Calculated properties

We ran r2SCAN+rVV10 on Ni2PtSe6 (C2/m, no. 12) and found that its reflectivity for light of wavelength 450 nm is 55 %, its reflectivity for light of wavelength 550 nm is 58 %, its reflectivity for light of wavelength 633 nm is 57 % and its reflectivity for light of wavelength 650 nm is 56 %.

When Cu12Zn3Ge (P4/mmm, no. 123) is calculated with DFT (r2SCAN), the Im ε_inter at ħω = 0.5 eV is 88, the Im ε_inter at ħω = 0.75 eV is 33, the Im ε_inter at ħω = 1 eV is 15, the Im ε_inter at ħω = 1.25 eV is 12, the Im ε_inter at ħω = 1.5 eV is 8.2 and the Im ε_inter at ħω = 2 eV is 5.3.

When Sr2CrO4 (P21/m, no. 11) is calculated with hybrid DFT (HSE06), the computed minimum vertical gap between the valence and conduction bands is 3.51 eV. Measurements on Sr2CrO4 (I4/mmm) find a band gap of 0.3 eV (film, in-plane optical conductivity).

We ran DFT (r2SCAN) on Au5Ga2Bi2 (P-1, no. 2) and found that its 6s-projected electron count per Bi site in the occupied bands is 1.9, its DOS-weighted average of E − EF over occupied Bi 6s states is -10.98 eV, its 6p-projected electron count per Bi site in the occupied bands is 3.1 and its DOS-weighted average of E − EF over occupied Bi 6p states is -2.83 eV.

When LiCrV(PO4)2F2 (P1) is calculated with r2SCAN+U, the 3d-projected electron count per Cr site in the occupied bands is 4.0, the chromium 3d band centre (filled states only, valence band top at zero) is -2.50 eV, the 3d-projected electron count per V site in the occupied bands is 2.9, the vanadium 3d band centre (filled states only, valence band top at zero) is -3.87 eV, the 3p-projected electron count per P site in the occupied bands is 1.0 and the phosphorus 3p band centre (filled states only, valence band top at zero) is -5.95 eV.

We ran TM on In3GaTeSe3 (R3m, no. 160) (-0.8% uniaxial strain along [11-20]) and found that its computed minimum direct energy gap is 0.374 eV.

We ran r2SCAN with HSE06 band edges on Ti2FePtSb2 (I-42d, no. 122) and found that its p-type doping limit above the VBM is 0.42 eV and its EC − EF at the n-type dopability limit is 0.45 eV.

When InAl2As2Sb (Cm) (on the lattice of InAl2P2Sb) is calculated with DFT (r2SCAN), the hole effective mass (harmonic mean over directions) is 0.217 m0, the isotropic shear modulus μ (Hill approximation) is 35.32 GPa, the VRH Young's modulus is 92.97 GPa, the Poisson's ratio from the Hill-averaged bulk and shear moduli is 0.316 and the longitudinal sound speed in the polycrystalline material is 5.172 km s⁻¹.

When p-type transport in cadmium oxyorthosilicate (P4/nmm, no. 129) is calculated with r2SCAN+SOC, the Seebeck coefficient at 900 K and a carrier concentration of 1e+18 cm⁻³ is 856 uV/K, the Seebeck coefficient at 900 K and a carrier concentration of 1e+19 cm⁻³ is 659 uV/K, the Seebeck coefficient at 900 K and a carrier concentration of 1e+20 cm⁻³ is 461 uV/K and the Seebeck coefficient at 900 K and a carrier concentration of 1e+21 cm⁻³ is 266 uV/K.

We ran DFT (PBEsol) on MgBeSn2As4 (I-4, no. 82) and found that its lowest Γ-point phonon frequency excluding acoustic modes (imaginary reported as negative) is 64.61 cm-1.

When NbRuSi (Ima2) is calculated with DFT (r2SCAN), the Im ε_inter at ħω = 3 eV is 23 and the Im ε_inter at ħω = 5 eV is 9.9.

When rutile germanium(IV) oxide (+4.5% shear strain between [001] and [110]) is calculated with vdW-DF-C09, the computed minimum direct energy gap is 0.823 eV. Measurements on unstrained GeO2 (rutile, P42/mnm) find a band gap of 4.68 eV (10 K, optical absorption).

We ran vdW-DF-cx on HfTi3Zn4 (I4/mmm) and found that its cell volume per atom is 15 Å³/atom.

We ran PBE+D3 on chalcopyrite cadmium tin diarsenide (I-42d, no. 122) and found that its cell volume per atom is 28 Å³/atom.

We ran DFT (PBEsol) on NaLaO2 (I41/amd) and found that its cell volume per atom is 16 Å³/atom.

When FrBa2Ni2F9 (R3m, no. 160) is calculated with r2SCAN+U shifted to the HSE06 gap, the ordinary refractive index at 589 nm is 1.62 and the RI at 589 nm (along c) is 1.61.